DFT results

LaAu₂AgAl₂ (P3̄m1) | SevenNet-l3i5 (machine-learned potential) | lowest optical phonon at the zone centre (negative if imaginary) 57.51 cm⁻¹
Mg3Pb2HgS6 (P3m1), on the lattice of Mg3Cd2HgS6 | HSE06 | lowest optical phonon at the zone centre (negative if imaginary) -38.69 cm⁻¹
Be2Si2P3Sb (C2) | N12 | lowest optical phonon at the zone centre (negative if imaginary) 138.9 cm⁻¹
K₂TiTeO₆ (Fm3̄m) | PBEsol | lowest optical phonon at the zone centre (negative if imaginary) 156.1 cm⁻¹ | mean electronic relative permittivity 5.446 | long-wavelength refractive index (mean over directions) 2.334 | birefringence (extraordinary less ordinary index) 0.000
Ag₂Ni₅ (I4/mmm) | r2SCAN (remark: doubtful) | lowest optical phonon at the zone centre (negative if imaginary) 66.89 cm⁻¹
Ga₅Al₂P₃Sb₄ (R3m) | PET-OMAD-S (machine-learned potential) | lowest optical phonon at the zone centre (negative if imaginary) 28.06 cm⁻¹
Ti2CuPtGa2 (P-6m2) | SevenNet-l3i5 (machine-learned potential) | lowest optical phonon at the zone centre (negative if imaginary) 42.10 cm⁻¹
NaCdClBr₂ (P2₁/m) | MACE-MPA-0 (machine-learned potential) | lowest optical phonon at the zone centre (negative if imaginary) 38.67 cm⁻¹
β-WB (Cmcm), -2.4% [010] uniaxial strain | r2SCAN | lowest optical phonon at the zone centre (negative if imaginary) 163.2 cm⁻¹
ScTlSSe (P6̄m2) | SevenNet-l3i5 (machine-learned potential) | lowest optical phonon at the zone centre (negative if imaginary) 27.84 cm⁻¹
Ca2InO3Cl (P4/nmm) | MACE-MPA-0+D3(BJ) (machine-learned potential) | lowest optical phonon at the zone centre (negative if imaginary) -153.2 cm⁻¹
Fr2Ga2P2O (C2/m) | r2SCAN | lowest optical phonon at the zone centre (negative if imaginary) 38.51 cm⁻¹
ScInCdAl (Pmmm) | PBEsol | lowest optical phonon at the zone centre (negative if imaginary) 86.24 cm⁻¹
Ca₃Zn₂Ga (P4/mmm), (100)-plane biaxial strain: -1% | HSE06 | lowest optical phonon at the zone centre (negative if imaginary) 81.40 cm⁻¹
Sr6Si2N (Fm-3m) | PBEsol | lowest optical phonon at the zone centre (negative if imaginary) -51.09 cm⁻¹
L12 VPd₃, +2.25% [111] uniaxial strain, lateral dimensions fixed | PET-OMat-S (machine-learned potential) (remark: not the ground state) | lowest optical phonon at the zone centre (negative if imaginary) 117.4 cm⁻¹
Pb2H3Br (P-3m1) | r2SCAN | lowest optical phonon at the zone centre (negative if imaginary) -599.4 cm⁻¹
TiRh₇ (Fm3̄m), (001)-plane biaxial strain: +3% | HSE06 | lowest optical phonon at the zone centre (negative if imaginary) 100.8 cm⁻¹
Sc₃Ni₂Zn (P4/mmm), (100)-plane biaxial strain: +2.4% | PET-OMat-S (machine-learned potential) | lowest optical phonon at the zone centre (negative if imaginary) 86.88 cm⁻¹
zinc-blende ZnS, +2% [001] uniaxial strain, lateral dimensions fixed | r2SCAN+D4 | lowest optical phonon at the zone centre (negative if imaginary) 268.1 cm⁻¹ | mean electronic relative permittivity 5.433 | long-wavelength refractive index (mean over directions) 2.331 | birefringence (extraordinary less ordinary index) 0.016; vs measured: unstrained ZnS (F-43m): electronic permittivity 5.13; unstrained ZnS (wurtzite, P63mc): size of the birefringence 0.02; unstrained ZnS (zincblende, F-43m): refractive index 2.3
CaPtPb₂O₆ (Cmmm), +4.5% [100] uniaxial strain | HSE06 | lowest optical phonon at the zone centre (negative if imaginary) 51.31 cm⁻¹
LiMoOsAl (F4̄3m), (001)-plane biaxial strain: +2.4% | PBEsol | lowest optical phonon at the zone centre (negative if imaginary) 174.8 cm⁻¹
PtNiGe₂Si₂ (R3̄m) | PBEsol | lowest optical phonon at the zone centre (negative if imaginary) 57.97 cm⁻¹
BeCdZn₂S₄ (R3m), (0001)-plane biaxial strain: +1.5% | PBEsol | lowest optical phonon at the zone centre (negative if imaginary) 43.19 cm⁻¹ | mean electronic relative permittivity 5.991 | long-wavelength refractive index (mean over directions) 2.448 | birefringence (extraordinary less ordinary index) 0.024
GaAl4N5 (R3m), at 2 GPa | r2SCAN (remark: doubtful: the differences between the cells may be largely numerical noise or rounding) | lowest optical phonon at the zone centre (negative if imaginary) 112.3 cm⁻¹
Al₄SnO₈ (C2/m) | PBEsol | lowest optical phonon at the zone centre (negative if imaginary) 140.0 cm⁻¹ | mean electronic relative permittivity 3.308 | long-wavelength refractive index (mean over directions) 1.819
ZrGa₂ (P6/mmm) | PBEsol | lowest optical phonon at the zone centre (negative if imaginary) 22.97 cm⁻¹
NSe₂O (P1̄), under 1 GPa pressure | PET-OMat-S+D3(BJ) (machine-learned potential) | lowest optical phonon at the zone centre (negative if imaginary) 39.12 cm⁻¹
RuPSe (P2₁/c), under 9 GPa pressure | PBEsol | lowest optical phonon at the zone centre (negative if imaginary) 136.4 cm⁻¹
Ta3Nb4 (I4/mmm), -2.4% biaxial strain in the (001) plane, other dimensions held | PBEsol | lowest optical phonon at the zone centre (negative if imaginary) 41.21 cm⁻¹
Ni₃AuInBi (P6̄m2) | PET-OMat-S (machine-learned potential) | lowest optical phonon at the zone centre (negative if imaginary) -53.35 cm⁻¹
SnHfO₃ (R3m), (0001)-plane biaxial strain: -4.5% | r2SCAN | lowest optical phonon at the zone centre (negative if imaginary) 144.2 cm⁻¹ | mean electronic relative permittivity 5.313 | long-wavelength refractive index (mean over directions) 2.305 | birefringence (extraordinary less ordinary index) -0.048